Computed values

Compound & Symmetry & System & experiment & Theory & Remark & Result \\
\hline
L11 PtCu & R-3m & - & - & rMGGAC & - & density of electronic states g(E) within roughly 0.2 eV on either side of the Fermi level 0.424 states/eV per atom; Fermi velocity averaged over the Fermi surface 7.427 10⁵ m/s \\
sapphire (alumina) & - & Y$_{Al}$ center & - & DFT-r2SCAN & at or just beyond a band edge in HSE06 & (0/−1) thermodynamic transition level above the valence band edge 7.53 eV \\
Ruddlesden–Popper Br$_{7}$Cs$_{3}$Pb$_{2}$ & - & - & - & r2SCAN+rVV10 & - & energy above the ground-state hull 31 meV atom⁻¹; cohesive energy of the solid 3.13 eV per atom; mass density 4.50 g/cm³; SOC-corrected formation energy -1.510 eV per atom \\
(112)-oriented PPd$_{5}$Sn surface & P4/mmm & - & - & RPBE & - & RPBE ΔE$_{ads}$(*O) 0.83 eV; E$_{ads}$ of OH (RPBE) 0.54 eV; difference in adsorption energy (O minus OH) calculated with the RPBE functional 0.29 eV \\
Ta(110) on top of cubic ZnS(110) & - & - & - & r2SCAN+rVV10 & this method failed a lab check: work of separation & work of interfacial separation 2.58 J m⁻² \\
europium tin phosphide (EuSn2P2) & R-3m, no. 166 & - & - & r2SCAN+rVV10 & - & Eu 5d contribution to N(E$_{F}$) in states per eV per Eu atom 0.14; Eu 4f contribution to N(E$_{F}$) in states per eV per Eu atom 0.11; Sn 5s contribution to N(E$_{F}$) in states per eV per Sn atom 0.024; Sn 5p contribution to N(E$_{F}$) in states per eV per Sn atom 0.028; P 3p contribution to N(E$_{F}$) in states per eV per P atom 0.065 \\
Mg$_{2}$NiPtZn$_{2}$Zr$_{2}$ & P-4m2 & - & - & DFT-r2SCAN & - & plasma frequency ω$_{p}$ 3.13 eV; v$_{F}$,rms 3.53 ×10⁵ m/s; bulk resistivity × electron mean free path 20.0 ×10⁻¹⁶ Ω m²; minimum plasma energy ħω_p 3.13 eV; maximum plasma frequency 3.14 eV; ρ$_{0λ}$ along the best axis 19.1 ×10⁻¹⁶ Ω m² \\
FeRhTi$_{4}$ & P4/mmm & -0.5% uniaxial strain along [110] & - & LAK & - & density of electronic states g(E) within roughly 0.2 eV on either side of the Fermi level 0.700 states/eV per atom \\
Pt$_{3}$Rb$_{2}$S$_{4}$ & Fmmm & - & - & r2SCAN + spin-orbit coupling & - & undoped electrical conductivity over relaxation time along the a axis at 900 K 0.00081 ×10¹⁸ per Ω m s; undoped conductivity σ along lattice vector b divided by scattering time τ at 900 K 0.00052 ×10¹⁸ per Ω m s; c-axis electrical conductivity per relaxation time σ/τ of the undoped material at 900 K 0.00058 ×10¹⁸ per Ω m s \\
NbPt & R-3m & - & - & vdW-DF-cx & doubtful & Fermi velocity averaged over the Fermi surface 5.796 10⁵ m/s \\
BiPt$_{3}$Sb$_{2}$ & Cmcm & - & - & DFT-PBEsol & - & density of electronic states g(E) within roughly 0.4 eV on either side of the Fermi level 0.454 states/eV per atom \\
Fe$_{5}$O$_{24}$P$_{6}$Sb & P1 & - & - & r2SCAN+U & - & EFG V$_{zz}$ (Sb) 1.14 ×10²¹ V/m²; EFG asymmetry parameter η at the Sb site 0.82; magnitude of e²qQ/h at the Sb site 15.0 MHz; Sb NQR frequency ν$_{NQR}$ (highest line) 4.08 MHz \\
LaZn3In & Cmme & - & - & DFT-r2SCAN & - & imaginary part of the interband dielectric function at 0.5 eV 50; imaginary part of the interband dielectric function at 0.75 eV 37; imaginary part of the interband dielectric function at 1 eV 28; imaginary part of the interband dielectric function at 1.25 eV 22; imaginary part of the interband dielectric function at 1.5 eV 17; imaginary part of the interband dielectric function at 2 eV 20 \\
hafnium tetraiodide & C2/c & Li$_{i}$ center & - & r2SCAN+rVV10 with HSE06 band edges & further charges may be stable & zero-phonon line energy E$_{ZPL}$ for capture of a hole by the defect with charge 0 2.13 eV; Franck-Condon shift d$_{FC}$ for capture of a hole by a center of charge 0 0.53 eV; mean energy of the phonons coupled to hole capture by a centre of charge 0 14 meV; HR factor S, lower limit (h⁺ capture, charge state 0) 38.2; classical hole capture barrier from the configuration coordinate diagram (initial charge 0) 1.19 eV; E$_{em}$ (radiative h⁺ capture, initial charge 0) 1.59 eV \\
amorphous Zr2Al2O7 & - & electrons trapped by the film itself, mean over sites & - & DFT-HSE06 & this method missed its lab check; a learned potential made the glass; only 1 of 6 sites gave a value & E$_{vert}$(-1→-2) referenced to the valence band maximum 5.54 eV; vertical transition level (-1 → -2), depth below the conduction band minimum -0.37 eV \\
NbRh4Pt4 & I4/mmm & - & - & DFT-r2SCAN & - & D(E$_{F}$) 0.81 per eV per atom \\
forsterite (magnesium orthosilicate) & Pnma & V$_{Mg}^{0}$ center, site 4a at 0 0 0, Mg-rich & - & DFT-r2SCAN & - & unrelaxed E$_{form}$ 10.15 eV; change in total magnetization 2 μ_B \\
ordered Rb0.5K0.5Au2As & No. 82 & - & - & r2SCAN+rVV10 & - & conduction-band effective mass 0.30 m₀ \\
Cu$_{5}$Se$_{3}$ & P-3m1 & - & - & r2SCAN+rVV10 & - & mass density 6.79 g/cm³; signed distance to the hull of all other phases (positive above) 38 meV atom⁻¹; cohesive energy of the solid 3.73 eV per atom; density of states at the Fermi level 0.47 per eV per atom \\
B$_{2}$Mn$_{5}$NiO$_{10}$ & Pmc2$_{1}$ & - & - & r2SCAN+U & - & conduction-band effective mass 3.60 m₀ \\
NiRhP & P4/nmm & neutral P vacancy, P-rich & - & DFT-r2SCAN & - & formation energy E$_{f}$ 3.72 eV \\
Ga2AlN3 & Cmc21 & - & Ga2AlN3 (alloy, P63mc): band gap 4.09 eV (film, photoluminescence peak) & PBEsol+D3(BJ) & - & calculated min. direct gap 2.745 eV \\
Ag$_{5}$MgSc$_{4}$ & P4/mmm & - & - & DFT-r2SCAN & - & imaginary part of the interband dielectric function at 0.5 eV 56; imaginary part of the interband dielectric function at 0.75 eV 25; imaginary part of the interband dielectric function at 1 eV 14; imaginary part of the interband dielectric function at 1.25 eV 11; imaginary part of the interband dielectric function at 1.5 eV 10; imaginary part of the interband dielectric function at 2 eV 8.3 \\
Ba$_{3}$Hg$_{2}$Rh$_{2}$ & C2/m & - & - & DFT-r2SCAN & - & imaginary part of the interband dielectric function at 3 eV 9.4; imaginary part of the interband dielectric function at 5 eV 4.3 \\